| formula | space group | case | method | remark | result | measured |
|---|---|---|---|---|---|---|
| breathing pyrochlore CuInCr$_{4}$S$_{8}$ | - | - | DFT (r2SCAN) | - | T$_{MF}$ 120 K; Curie–Weiss θ 48 K; energy width of the spin-wave spectrum 30 meV; fastest spin-wave speed 4.7 km s⁻¹ | - |
| gadolinium tungsten oxide Gd$_{2}$W$_{2}$O$_{9}$ | Pbcn | - | r2SCAN shifted to the HSE06 gap | - | refractive index along the a axis at 589 nm 2.23; refractive index n along [010] at λ = 589 nm 2.22; RI at 589 nm (along c) 2.14 | - |
| La-Ga-Al compound La$_{3}$Ga$_{8}$Al$_{3}$ | Immm | - | DFT (r2SCAN) | - | elastic shear modulus 46.6 GPa; Young's modulus of elasticity 115 GPa; Poisson's ratio ν 0.24; ρ$_{calc}$ 6.16 g/cm^3; bulk modulus 73.3 GPa; universal elastic anisotropy index 0.40 | - |
| lanthanum magnesium manganese oxide La$_{2}$MgMnO$_{6}$ | C2/m | - | r2SCAN+U | - | elastic shear modulus 62.8 GPa; Young's modulus of elasticity 167 GPa; Poisson's ratio ν 0.33; ρ$_{calc}$ 6.45 g/cm^3; bulk modulus 166 GPa; universal elastic anisotropy index 4.5 | - |
| half-Heusler MgCuSn | - | - | DFT (r2SCAN) | - | B$_{0}$ 73 GPa | - |
| Ra3Ti2S7 | I4/mmm | - | r2SCAN+rVV10 | - | principal EFG component V$_{zz}$ at the Ti site -0.54 ×10²¹ V/m²; asymmetry parameter η of the Ti EFG tensor 0.00; magnitude of the Ti quadrupole coupling constant 3.23 MHz; highest pure quadrupole resonance frequency of titanium 0.693 MHz | - |
| SrGe$_{4}$O$_{9}$ | C2 | - | BLYP+D3(BJ) | - | cell volume per atom 13.1 A^3/atom | SrGe4O9 (P321): volume = 12.60 Å³/atom (293 K, diffraction) |
| hafnium cobalt antimonide Hf$_{6}$CoSb$_{2}$ | P$\bar{6}$2m | - | DFT (r2SCAN) | - | enthalpy of formation -0.51 eV/atom | - |
| FrSrAs | P4/nmm | - | r2SCAN+rVV10 | - | pressure coefficient of the band gap dE_g/dP 153 meV/GPa; calculated change in band gap per unit volumetric strain -3.10 eV; calculated dE_g^dir/d ln V -2.52 eV; bulk modulus 20.2 GPa | - |
| Rb-Bi compound Rb$_{2}$Bi | Pnma | - | DFT (r2SCAN) | - | magnetization M 0.00 μB/atom | - |
| strontium copper oxide Sr$_{4}$Cu$_{2}$O$_{7}$ | P2$_{1}$/c | - | GW (G0W0 from r2SCAN) | - | calculated E$_{g}$ 2.00 eV | - |
| Sr-Ca-Rh compound SrCa$_{4}$Rh | Immm | - | DFT (r2SCAN) | - | (ρλ)_max (worst transport axis) 29.4 ×10⁻¹⁶ Ω m² | - |
| gallium aluminum nitride GaAl$_{2}$N$_{3}$ | Cmc2$_{1}$ | temperature: 300 | DFT (r2SCAN) | - | r2SCAN-BTE phonon thermal conductivity at 300 K, maximised over all directions 117.04 W/m-K; mean κ$_{lat}$ at 300 K with no phonon–isotope scattering (r2SCAN phonon BTE) 115.88 W/m-K; 4-phonon to total scattering rate ratio for heat-carrying modes (phonon BTE, r2SCAN, 300 K) 1.7 %; mean free path above which phonons carry half of the heat at 300 K (Boltzmann transport, r²SCAN) 657.7 nm; a-axis lattice thermal conductivity at 300 K (r2SCAN, phonon BTE) 110.31 W/m-K; r2SCAN lattice thermal conductivity κ$_{L}$ in the b direction at 300 K from the phonon Boltzmann equation 108.27 W/m-K | - |
| KCuO2 | Cmcm | - | DFT (r2SCAN) | - | hull distance 0.0 meV atom⁻¹; cohesive energy of the solid 3.77 eV/atom; ρ$_{calc}$ 3.24 g/cm^3 | - |
| lithium zinc sulfide Li$_{2}$Zn$_{2}$S$_{3}$ | R$\bar{3}$m | - | HSE06+D3 | - | cell volume per atom 14.8 A^3/atom | - |
| Ti2AlN | P63/mmc | +1% uniaxial strain along [1-100] | hybrid DFT (HSE06) | - | cell volume per atom 13.0 A^3/atom | - |
| neodymium gallium antimonide NdGaSb$_{2}$ | I$\bar{4}$2d | (112) facet | DFT (r2SCAN) | - | surface energy γ 0.68 J/m² | - |
| Ba$_{2}$Ca$_{2}$P$_{2}$S | I4/mmm | - | r2SCAN + spin-orbit coupling | - | band gap E$_{g}$ including spin-orbit coupling (r2SCAN) 0.79 eV | - |
| Ru3Al2Si3 | P-1 | holes | r2SCAN + spin-orbit coupling | The undoped crystal's own electrons and holes change the coefficient by 10 μV/K or more up to 10¹⁸ per cm³ at 300 K, up to 10¹⁹ at 600 K and up to 10²⁰ at 900 K, and the second set's often at heavier doping and lower temperature too. Those values hang on the gap, and on giving electrons and holes the same relaxation time. HSE06 gives these bands a gap of 0.60 eV | maximum PF/τ at 300 K with a Seebeck coefficient of at least 100 μV/K in magnitude 2.9 ×10¹⁰ W/(m K² s) | - |
| Rb$_{2}$NbBr$_{2}$I$_{4}$ | C2/m | - | DFT (r2SCAN) | - | unit-cell parameter a 10.42 Å; length of lattice vector b 11.77 Å; unit-cell edge length c 7.767 Å; ρ$_{calc}$ 4.373 g/cm^3; average nearest-neighbor distance 2.917 Å; conventional-cell β 132.1 ° | - |
| amorphous GeTe (atomic ratio Ge:Te = 26:74) | - | - | r2SCAN with HSE06's shift | a learned potential made the glass; this method failed a lab check: Tauc gap, between like materials | calculated Tauc gap energy E$_{T}$ 0.604 eV | - |
| inverse spinel MgGa$_{2}$O$_{4}$ | Imma | F atom occupying an O lattice site, site 8h at 0 0.01 0.24 | hybrid DFT (HSE06) | - | (+1/0) charge transition level above the VBM 4.51 eV; donor ionization energy (+1/0) 0.04 eV | - |
| barium gold arsenide BaAu$_{4}$As$_{2}$ | C2/m | - | r2SCAN+rVV10 | - | Ba 5d contribution to N(E$_{F}$) in states per eV per Ba atom 0.15; Au 5d contribution to N(E$_{F}$) in states per eV per Au atom 0.089; As 4s contribution to N(E$_{F}$) in states per eV per As atom 0.018; As 4p contribution to N(E$_{F}$) in states per eV per As atom 0.45 | - |
| orthorhombic Sr$_{2}$Ge(001)/cubic MgSe(100) junction | - | - | r2SCAN+rVV10 | - | separation work 0.74 J/m²; smallest cross-interface atomic separation 2.61 Å; interfacial dipole -0.57 eV | - |